- Li3B2I [P63/mmc]: DFT (r2SCAN) largest atomic moment 0.01 μB, magnetisation 0.02 T, size of the spin polarisation at Fermi level 47 %, lead of parallel spins over the best other order 2 meV per magnetic atom
- monoclinic perovskite bismuth manganite [C2/c]: r2SCAN+U+rVV10 magnetic moment 0.80 μB/atom [measured: saturation moment per atom = 0.78 μB (monoclinic perovskite, ceramic, 5 K, magnetization)]
- Gd2Co2Ru3Ga9 [I4/mmm]: DFT (r2SCAN) largest atomic moment 7.10 μB, magnetisation 0.00 T, size of the spin polarisation at Fermi level 0.0 %, lead of parallel spins over the best other order -4 meV per magnetic atom
- zinc telluride [P6422]: r2SCAN+rVV10 with independent particles and r2SCAN+rVV10's gap, where absorption reaches 1 per μm photon energy at which absorption reaches 1 per μm 1.47 eV
- BaMgSn [P4/nmm]: DFT (r2SCAN) magnetic moment 0.00 μB/atom
- cubic cadmium(II) fluoride, under biaxial strain of -0.8% in the (001) plane: DFT (LDA) volume 12.4 Å³/atom [measured: unstrained CdF2 (Fm-3m): volume = 13.03 Å³/atom (diffraction)]
- lithium hexafluorostannate [R-3]: r2SCAN+rVV10 shear modulus 16 GPa, Young's modulus 41 GPa
- RbFeN2 [Fd-3m], double counting: following, kelvin: 600: PBEsol+DMFT at 600 K, paramagnetic paramagnet's gap by DMFT 0.0 eV, mass enhancement by DMFT 1.2, electronic heat capacity coefficient γ by DMFT, per formula unit 5.4 mJ/(mol K²), paramagnet's largest lasting local moment along one axis by DMFT 0.2 μB, largest instantaneous local moment along one axis by DMFT 1.79 μB